{"compound": "Pd₂CuGa intermetallic", "space_group": "P4/mmm", "system": "(001) biaxial strain, ε = +0.8%", "method": "MGGAC", "computed E_gap [eV]": 0.00}
{"compound": "Ba1 Ge1 Si1", "space_group": "Pnma", "method": "hybrid DFT (HSE06)", "computed direct band gap [eV]": 1.32, "computed E_gap with SO coupling [eV]": 1.18}
{"compound": "calcium magnesium telluride Ca₅MgTe₆", "space_group": "C2/m", "method": "r2SCAN+rVV10", "B/G": 1.56, "longitudinal wave velocity [km/s]": 4.24, "speed of sound (transverse waves) [km/s]": 2.49, "average sound speed v_avg [km/s]": 2.76, "ΘD [K]": 262, "κ_min [W m⁻¹ K⁻¹]": 0.52}
{"compound": "Y2HgI6", "space_group": "P-31m", "method": "r2SCAN+rVV10", "distance to the convex hull [meV atom⁻¹]": 86, "cohesive energy of the solid [eV per atom]": 3.37, "crystallographic density Dx [g/cc]": 4.41, "ΔHf (incl. SOC) [eV per atom]": -1.331}
{"compound": "Ca2Co12P7", "space_group": "P-6", "method": "DFT (r2SCAN)", "magnetic moment per atom [Bohr magnetons per atom]": 0.36}
{"compound": "LaTaO4", "space_group": "Cmc21", "experiment": "LaTaO4 (monoclinic P21/c): electronic permittivity = 4.63 (ceramic, 300 K, infrared reflectivity fit)", "method": "DFT-PBEsol", "orientationally averaged electronic relative permittivity εr,∞": 5.151, "isotropically averaged refractive index n(λ → ∞)": 2.270}
{"compound": "hafnium zirconium indium nitride HfZr₅In₃N₃", "space_group": "Cm", "method": "DFT (r2SCAN)", "lowest q = 0 optical phonon frequency ν_opt (minus sign if imaginary) [cm-1]": 81.89}
{"compound": "fluorite PuO₂", "system": "(110) face, PuO₂ termination above PuO₂", "method": "DFT (r2SCAN)", "local moment on the plutonium atoms nearest the surface [μB]": 3.53}